Simulation summary

- rhombohedral PdAu [R-3m]: r2SCAN meta-GGA ΔE_f -0.1 eV/atom
- rhombohedral CaSO4 [R3m]: r2SCAN meta-GGA magnetization M 0.0 μ_B/atom
- Cs2TiCl6 [Fm-3m], +1.6% biaxial strain in the (001) plane, other dimensions held: r2SCAN meta-GGA mean nearest-neighbor separation 2.652 Å, minimum first-shell coordination distance d_min of Cl 2.354 Å, distance from chlorine to the furthest atom in its first coordination sphere 2.360 Å
- tetragonal Cs2CdO2 [I4/mmm]: HSE06 hybrid DFT ΔE_f -1.0 eV/atom
- tetragonal ScGaN2 [P-4m2]: mBJ calculated band-gap energy 3.2 eV
- chalcopyrite CuGaSe2 [I-42d], under 2 GPa pressure: DFT (PBEsol) (remark: without LO-TO splitting) highest-frequency Γ mode without LO–TO splitting 254 cm⁻¹ [expt.: CuGaSe2 (I-42d) at ambient pressure: highest zone-centre phonon 257 cm⁻¹ (polarised infrared reflectivity)]
- In2AlN3 [I-4m2], +3.6% uniaxial strain along [001]: DFT-LDA calculated band-gap energy 0.4 eV
- NiGe, slab model of the (010) surface, ~10 Å thick: r2SCAN meta-GGA electronic density of states near the Fermi level (within about 0.2 eV) 0.393 states/eV per atom
- orthorhombic UMnB4 [Cmmm]: r2SCAN meta-GGA (remark: the crystal is unstable) energy released on reaction with ice 2.66 eV per molecule
- MnTiP2 [P-3m1], Se substituting for P, 25% Se: HSE06 hybrid DFT total spin moment m_s of the cell 7.887 μ_B, largest on-site spin moment 3.859 μ_B
- rhombohedral LiMg2Os3 [R-3m]: r2SCAN meta-GGA magnetization M 0.0 μ_B/atom
- NaCr5Se8 [P-1]: r2SCAN meta-GGA density 5.23 g/cm³, energy relative to the most stable decomposition products 35 meV/atom, cohesive energy of the solid 3.64 eV/atom, electronic density of states at the Fermi level N(E_F) 0.04 per eV per atom
- rhombohedral YHfRhAs2 [R3m]: r2SCAN meta-GGA density 8.19 g/cm³, energy relative to the most stable decomposition products 126 meV/atom, cohesive energy of the solid 5.58 eV/atom
- Tl2IBr [Fm-3m]: HSE06 hybrid DFT calculated smallest direct gap 2.39 eV
- Li3Ga3(BO3)4 [I-43d]: DD-r2SCANH with spin-orbit coupling calculated band-gap energy 8.5 eV
- cubic Cs2PdCl6 [Fm-3m]: r2SCAN+rVV10 ΔE_f -1.5 eV/atom
- orthorhombic CsFeOSe [Ima2]: HSE06 hybrid DFT atomic volume 25 A^3/atom
- Ru4AlSi3 [R3]: r2SCAN meta-GGA magnetization M 0.0 μ_B/atom
- scheelite CeGeO4: r2SCAN+U incompressibility 178 GPa
- monoclinic Cs4CuAgP2 [C2/m]: r2SCAN meta-GGA density 4.66 g/cm³, energy relative to the most stable decomposition products 1 meV/atom, cohesive energy of the solid 2.44 eV/atom
- trigonal CaMn2P2 [P-3m1]: r2SCAN meta-GGA density 3.60 g/cm³, cohesive energy of the solid 4.05 eV/atom
- hexagonal TmPtZn4 [P6_3/mmc]: r2SCAN meta-GGA ΔE_f -0.6 eV/atom
- trigonal Hg3SeTe2 [P3m1], -3.6% uniaxial strain parallel to [0001]: Stillinger-Weber (force field) E(ε) − E(0) 6.411 meV/atom, uniaxial stress (tension positive) -1.750 GPa
- orthorhombic KZn2InTe4 [Ama2]: r2SCAN meta-GGA calculated band-gap energy 1.8 eV